compound; symmetry; system; method; remark; result; experimental value
Al0.6Ge0.4O1.7 gate dielectric on GaN; -; -; r2SCAN; a learned potential made the glass; "density of the insulating layer 3.265 g/cm3; ion-clamped dielectric constant of the insulator 2.612"; -
hexagonal CeNiHg; #189; -; HSE06; -; heat of formation -0.4 eV per atom; -
orthorhombic SrZnSnSe4; #40; temperature: 300; Boltzmann equation in PET-MAD, on a structure that the potential relaxed and DFT didn't; -; "ratio of coherences' conductivity κ_C to total lattice thermal conductivity at room temperature (Boltzmann equation, machine-learned force field) 7.41 %; MLIP-BTE ratio of four-phonon to total scattering for heat-conducting modes at room temperature 6.5 %; thermal-conductivity-weighted median phonon mean free path at room temperature from the BTE with a machine-learning interatomic potential 26.1 nm; MLIP lattice thermal conductivity in the a direction at room temperature from the phonon BTE 1.23 W/m·K; lattice contribution to the thermal conductivity along b at room temperature (Boltzmann transport, ML interatomic potential) 1.43 W/m·K; lattice contribution to the c-axis thermal conductivity at room temperature from Boltzmann transport theory with a machine learning potential (MLP) 1.86 W/m·K"; -
Y2Pd2In; P4/mbm; (100) surface, 11.5 Å film; MS-B86bl; -; calculated electronic band gap 0.0 eV; -
Zr3Cu2In3; P-62m; -; r2SCAN; -; "elastic constant C11 176 GPa; elastic constant C12 68.0 GPa; elastic constant C13 94.0 GPa; elastic constant C33 124 GPa; elastic constant C44 75.6 GPa"; -
La4NiRh; P21/m; -; r2SCAN; -; "average Bader charge of La 0.88 e; average Bader charge of Ni -1.64 e; average Bader charge of Rh -1.88 e"; -
orthorhombic NiRu5Al6; #71; -; r2SCAN; -; "imaginary part of the interband dielectric function at 0.5 eV 62; imaginary part of the interband dielectric function at 0.75 eV 22; imaginary part of the interband dielectric function at 1 eV 12; imaginary part of the interband dielectric function at 1.25 eV 7.8; imaginary part of the interband dielectric function at 1.5 eV 6.9; imaginary part of the interband dielectric function at 2 eV 9.1"; -
orthorhombic Y2ZnGa3; #44; -; r2SCAN; -; heat of formation -0.7 eV per atom; -
rhombohedral Mg2Cd5STe6; #160; -; PET-OMat-S (machine-learned potential); -; bulk modulus 36 GPa; -
monoclinic YCrCl6; #5; -; r²SCAN + SOC; -; "MAE/V 0.0043 MJ/m³; magnetocrystalline anisotropy energy 0.0055 meV per magnetic atom; spin magnetization 0.17 T"; -
triclinic C20H20N10NiO2S4; #2; -; r²SCAN+rVV10; -; "energy above the convex hull 144 meV per atom; cohesive energy (E_coh) 4.92 eV per atom; density ρ 1.79 g/cm3"; -
Ba3Ti4O9; C2; -; r²SCAN+U; -; "shear modulus of elasticity 60.8 GPa; elastic modulus 158 GPa; ν 0.30; density ρ 5.73 g/cm3; bulk modulus (K) 132 GPa; universal anisotropy index (5G_V/G_R + K_V/K_R − 6) 0.88"; -
PtCoO2 (0001)/GeAsSe (001); -; -; r²SCAN+rVV10; this method failed a lab check: work of separation; ideal work of separation 2.82 J m⁻²; -
Pb (111) on top of PbF2 (110); -; -; r²SCAN+rVV10; this method failed a lab check: a work of adhesion's change between two substrates; "ideal work of separation 0.31 J m⁻²; work of adhesion (capped at twice the metal surface energy) 0.31 J m⁻²; angle of contact 110 deg"; -
AgPtO2; P2/m; N on O's site, site 2m at 0.27 0 0.37, in equilibrium with the phases into which the crystal would decompose; r²SCAN with HSE06 band edges; further charges may be stable; formation energy with the Fermi level at midgap 2.76 eV; -
triclinic SrAg2ZrCl8; #2; -; r²SCAN+rVV10 shifted to the HSE06 gap; -; "n(589 nm) at 16° from the b axis 1.88; 589 nm refractive index for polarization 19° off the c-axis 1.94; real part of the refractive index at 589 nm with the electric field 27° off the a axis 1.98"; -
Ti3Cr2Ge3; P63/mcm; -; r2SCAN; -; "principal EFG component V_zz at the Ti site -1.65 ×10²¹ V/m²; η_Q(Ti) 0.86; magnitude of e²qQ/h at the Ti site 9.83 MHz; highest NQR transition frequency for Ti 1.94 MHz; principal EFG component V_zz at the Cr site -0.88 ×10²¹ V/m²; η_Q(Cr) 0.00"; -
orthorhombic La3SiSb; #65; -; r²SCAN+rVV10; -; net magnetic moment μ 0.0 μ_B/atom; -
tetragonal Li2Au2Ni; #123; 1/1 SL; PBEsol; -; mean atomic volume 14 Å³ per atom; -
monoclinic Bi3Se4Br; #12; temp. 300 K; r²SCAN+rVV10; -; "κ_ph ∥ a 0.54 W/m·K; lattice thermal conductivity along the b axis 1.4 W/m·K; LTC along the c-axis 0.65 W/m·K"; -
CuAlTe2; I-42d; -; Boltzmann equation in r²SCAN; -; "fraction of the phonon thermal conductivity carried by interband tunneling at room temperature (r2SCAN BTE) 1.13 %; ratio of κ_L in the most conductive direction to that in the least conductive at room temperature (Boltzmann transport, r²SCAN) 1.01; minimum over directions of the lattice thermal conductivity κ_l at room temperature from r2SCAN Boltzmann transport 9.70 W/m·K; mean relative phonon linewidth at room temperature (BTE, r2SCAN) 1.03 %; Tr(κ_L)/3 (r2SCAN, T = 300 K) 9.77 W/m·K"; thermal conductivity = 0.032 W/(cm K), or 3.2 W/(m K) (chalcopyrite)
Sr6As3P; P21/c; -; r²SCAN+rVV10; "has imaginary modes; without LO-TO splitting"; maximum zone-center phonon frequency (no LO-TO splitting) 269 cm-1; -
CoCr2Te4; C2/m; -; PBEsol; -; mean atomic volume 21 Å³ per atom; -
tetragonal SrHCl; #129; n-type conduction; HSE06 + SOC; -; "absolute Seebeck coefficient S(T = 300 K) at doping level N = 1e+18 cm⁻³ -416 μV/K; absolute Seebeck coefficient S(T = 300 K) at doping level N = 1e+19 cm⁻³ -224 μV/K; absolute Seebeck coefficient S(T = 300 K) at doping level N = 1e+20 cm⁻³ -74 μV/K"; -
NbSiTe; P4/nmm; -; r²SCAN+rVV10; -; DOS at the Fermi level 0.43 per eV per atom; -
monoclinic Pb2(CN2)Br2; #12; -; r²SCAN+rVV10 shifted to the HSE06 gap; -; "589 nm refractive index for polarization 18° off the c-axis 2.23; refractive index n_b at 589 nm 2.29; real part of the refractive index at 589 nm with the electric field 11° off the a axis 2.78"; -
monoclinic HfZrTiPd4As4; #6; -; r²SCAN + SOC; The undoped crystal's own electrons and holes change the coefficient by 10 μV/K or more up to 10²⁰ per cm³ at 300 K, up to 10²¹ at 600 K and up to 10²¹ at 900 K, and the second set's often at heavier doping and lower temperature too. Those values hang on the overlap, and on giving electrons and holes the same relaxation time. r2SCAN can close a real gap. HSE06 gives these bands no gap; "σ/τ in the direction of maximum conductivity at zero doping and T = 300 K 20 ×10¹⁸ per Ω m s; σ/τ in the direction of maximum conductivity at zero doping and T = 600 K 23 ×10¹⁸ per Ω m s; σ/τ in the direction of maximum conductivity at zero doping and T = 900 K 28 ×10¹⁸ per Ω m s; electrical conductivity divided by relaxation time (undoped, second-best conducting axis, 300 K) 13 ×10¹⁸ per Ω m s; electrical conductivity divided by relaxation time (undoped, second-best conducting axis, 600 K) 17 ×10¹⁸ per Ω m s; electrical conductivity divided by relaxation time (undoped, second-best conducting axis, 900 K) 20 ×10¹⁸ per Ω m s"; -
trigonal K2Pt(CN)6; #162; -; r2SCAN; -; "average Bader charge of K 0.90 e; average Bader charge of Pt 1.07 e; average Bader charge of C 0.91 e; average Bader charge of N -1.39 e"; -
triclinic HgPSe2S; #2; -; r²SCAN+rVV10; -; heat of formation -0.2 eV per atom; -
monoclinic NaAgFeCl5; #15; -; r²SCAN+U+rVV10; -; "Ag 4d electron count per atom (filled states) 9.9; silver 4d band centre (filled states only, valence band top at zero) -1.53 eV; Fe 3d electron count per atom (filled states) 5.8; iron 3d band centre (filled states only, valence band top at zero) -6.08 eV; Cl 3p electron count per atom (filled states) 5.6; chlorine 3p band centre (filled states only, valence band top at zero) -2.27 eV"; -
NaCl-type GaTe; -; -; LDA; -; mean atomic volume 24 Å³ per atom; GaTe (C2/m): volume = 29.94 Å³/atom (diffraction)
rock salt GaP; #225; -; r2SCAN; -; mean atomic volume 17 Å³ per atom; GaP (F-43m): volume = 20.24 Å³/atom (diffraction)